First-principles data

With r2SCAN, we obtain for hexagonal Fe3GaSn2 [No. 191] an atomic volume of 17.1 Å³ per atom. Calculations on GdYAl6 [P-6m2] with r2SCAN yield an unscreened plasma frequency of 3.74 eV, a r.m.s. Fermi speed of 5.82 ×10⁵ m/s, a ρλ of 22.1 ×10⁻¹⁶ Ω m², a minimum plasma energy ħω_p of 2.80 eV, a maximum plasma energy ħω_p of 5.12 eV and a resistivity–mean free path product along the best axis of 12.1 ×10⁻¹⁶ Ω m². Calculations on orthorhombic Mg6Rh5Au [No. 65] with r2SCAN yield a density of states at the Fermi level with spin-orbit coupling of 0.40 per eV per atom. Calculations on triclinic MnScAlS2Se2 [No. 1] with LDA+U yield a net magnetic moment μ of 0.71 μB per atom. Calculations on Li_Zn in tetragonal Zn3BeSe4 [No. 121] (2a site (0, 0, 0), most favorable growth conditions for the defect) with r²SCAN with HSE06 band edges yield a midgap formation energy of -0.32 eV. With r²SCAN+rVV10 shifted to the HSE06 gap, we obtain for triclinic C10H18CaO5 [No. 2] a direct absorption edge (α = 1 μm⁻¹) of 7.06 eV, a calculated energy difference ΔE (absorption onset minus band gap) of 0.06 eV, a direct absorption edge (α = 10 μm⁻¹) of 7.71 eV, a coefficient of direct absorption for 589 nm light of 0.00 per μm and an ideal solar conversion efficiency of a 0.5 micron thick PV cell without phonon-assisted absorption of 0.0 %. With r²SCAN+rVV10 with HSE06 band edges, we obtain for orthorhombic MoO3(100) deposited on trigonal AgScSe2(10-14) a hole barrier from the film into the substrate of -2.86 eV and an electron barrier from the substrate into the film of -1.01 eV. Calculations on trigonal SrGeV2O8 [No. 147] with PBEsol yield a bulk modulus K of 34 GPa. Calculations on tetragonal Sc11Ge10 [No. 139] with r2SCAN yield an average vacancy-set energy of 0.70 eV. Calculations on a (100)-oriented cubic Au2S surface [No. 224] (top layer half a layer of Au, then S, from the bulk band edges) with r2SCAN yield a surface IP of 6.59 eV. With r2SCAN, we obtain for monoclinic Sr2BiGaO6 [No. 14] an elastic modulus c46 of 7.2 GPa. Calculations on tetragonal Pd12PtZn3 [No. 123] with r2SCAN yield a reflectivity (450 nm) of 62 %, a reflectivity (550 nm) of 63 %, a reflectivity (633 nm) of 70 % and a reflectivity (650 nm) of 71 %. With HSE06, we obtain for a (100)-oriented cubic double perovskite Sr2AlTaO6 surface (top layer Sr2O2, then AlTaO4, from the bulk band edges) a surface electron affinity χ of -0.40 eV. Calculations on monoclinic Cs2InPu3O12 [No. 12] with r²SCAN+U yield a ΔE_hull of 68 meV atom⁻¹ and a theoretical density of 6.58 g/cm³. Calculations on hexagonal ZrCo2 [No. 194] with r²SCAN + spin-orbit coupling yield a spin magnetization of 0.64 T. Calculations on monoclinic Ag7Co3 [No. 12] with PET-OMat-S (machine-learned potential) yield a bulk modulus K of 102 GPa. Calculations on tetragonal CaHfO3 [No. 140] with r2SCAN yield an occupation n_5d per Hf atom of 1.8, a normalized first moment of the occupied Hf 5d projected density of states about the VBM of -3.01 eV, an occupation n_2p per O atom of 5.1 and a normalized first moment of the occupied O 2p projected density of states about the VBM of -1.90 eV. With PBEsol+SOC, we obtain for L10 FePt a net magnetic moment μ of 1.59 μB per atom. Experimentally, it has a net moment of 1.7 μB/atom. Calculations on tetragonal LaPdGa2Al4 [No. 123] with PBEsol yield an E_form of -0.63 eV per atom. With r²SCAN+rVV10, we obtain for Zn(0001) deposited on TaN-terminated ε-Fe2N-structured Ta2N(10−11) a W_sep of 1.92 J/m², a work of adhesion (capped at twice the metal surface energy) of 1.15 J/m², a wetting angle θ of 0 deg and an equilibrium interface separation d_eq of 1.98 Å. With r²SCAN+rVV10, we obtain for CmOI [P4/nmm] an E_form of -2.87 eV per atom. With r²SCAN+rVV10, we obtain for hexagonal ZnO(11-20)/cubic LiBr(100) a W_sep of 1.22 J/m², a minimum distance across the interface d_min of 1.90 Å and an interface dipole of 0.06 eV. With r²SCAN+rVV10, we obtain for monoclinic Li3YI6 [No. 5] a modulus of elasticity in shear of 10.4 GPa, an E of 25.8 GPa, a lateral contraction ratio ν of 0.24, a theoretical density of 4.40 g/cm³, a bulk modulus of elasticity of 16.4 GPa and an A_U of 0.26. Calculations on a (111)-oriented orthorhombic LiBa2Cu3O6 surface [No. 69] (top layer half a layer of Cu, then O, from the bulk band edges) with r2SCAN yield a surface IP of 4.24 eV.